Y3Rh2Sn in P4/mmm
functional: DFT-r2SCAN
ρλ product along the least favorable axis: 19.9 ×10⁻¹⁶ Ω m²

Ca2 P3 Pt7 V1 in I-4m2, No. 119
functional: DFT-r2SCAN
absolute value of the nuclear quadrupole coupling constant of vanadium: 1.80 MHz
V NQR frequency ν_NQR (highest line): 0.385 MHz

Na2U2ZrS6 in C2/m
functional: DFT-r2SCAN
magnetisation μ_0M: 0.26 T
spin polarization at E_F: 100 %

π-tin(II) sulfide
functional: r²SCAN+rVV10
atomic volume: 25.1 Å³/atom
measured: SnS (Pnma): volume = 24.19 Å³/atom (diffraction)

C8H12CuN6O6 in P-1
functional: r²SCAN+rVV10
magnetisation μ_0M: 0.037 T

Ba3 Ca3 Cr2 N8 in P212121, No. 19
functional: DFT-r2SCAN
density ρ: 4.61 g/cm³

Ag2 Ge1 Si1 Sr1 in I4mm, No. 107
functional: PET-OMat-S (machine-learned potential)
formation energy: -0.32 eV/atom

Sc1 Ti2 in Cmcm, No. 63
functional: DFT-r2SCAN
elastic constant C11: 111 GPa
elastic constant C12: 70.7 GPa
elastic constant C13: 58.6 GPa
elastic constant C22: 143 GPa
elastic constant C23: 36.1 GPa
elastic constant C33: 154 GPa

F1 Mn3 O5 in C2/m, No. 12
functional: r²SCAN+U
elastic constant C46: 37.9 GPa

melilite-type Ca2BeSi2O7, at T = 300 K
functional: DFT-r2SCAN
lattice component of thermal conductivity (κ_l): 3.5 W m-1 K-1
κ_lat without phonon-isotope scattering: 3.5 W m-1 K-1
phonon thermal conductivity for a grain size of 100 nm: 2.8 W m-1 K-1
lattice thermal diffusivity (D_lat): 1.5 mm²/s
constant-volume volumetric heat capacity ρc_v: 2.38 MJ/(m³ K)
heat-capacity-weighted anharmonic phonon linewidth as a percentage of frequency: 2.7

aluminum phosphide (001)–niobium disilicide interface
functional: r²SCAN with HSE06 band edges
remark: this method failed a lab check: a barrier's change between two contacts on one III–V crystal; this method failed a lab check: a barrier's change between two nitrides or other such compounds on Si or Ge
n-type barrier height: 0.71 eV
p-type barrier height: 1.54 eV

Ag1 Cu9 in Cmmm, No. 65
functional: EAM (force field)
remark: without LO-TO splitting
highest optical phonon frequency at Γ: 249 cm-1

MgAu5Al in P4/mmm, neutral Au-on-Mg antisite, 28-atom cell
functional: DFT-r2SCAN
density of states N(E) averaged over approximately E_F ± 0.4 eV: 0.290 states/eV per atom

Ca2FePtO6 in P21/c
functional: DFT-HSE06
maximum magnitude of the atomic-sphere moment μ(Fe): 3.97 μ_B
maximum magnitude of the atomic-sphere moment μ(Pt): 0.34 μ_B
maximum magnitude of the atomic-sphere moment μ(O): 0.18 μ_B

N12 P6 S1 Zn4 in I-43m, No. 217
functional: DFT-r2SCAN
highest lattice vibrational frequency: 1159 cm-1
highest longitudinal-optic mode frequency at the Brillouin zone centre: 1151 cm-1
centroid of the phonon DOS: 550 cm-1
T_D derived from the average phonon frequency: 1056 K
max. phononic bandgap width: 36 cm-1
phonon zero-point energy E_ZP: 102.3 meV/atom

zinc indium oxide glass (In/(Zn+In) = 0.35)
functional: r²SCAN+rVV10
remark: a learned potential made the glass
specific heat capacity in the harmonic approximation at 100 K: 0.204 J/(g K)
specific heat capacity in the harmonic approximation at 150 K: 0.290 J/(g K)
specific heat capacity in the harmonic approximation at 200 K: 0.354 J/(g K)
specific heat capacity in the harmonic approximation at 250 K: 0.400 J/(g K)
specific heat capacity in the harmonic approximation at 300 K: 0.432 J/(g K)
specific heat capacity in the harmonic approximation at 400 K: 0.470 J/(g K)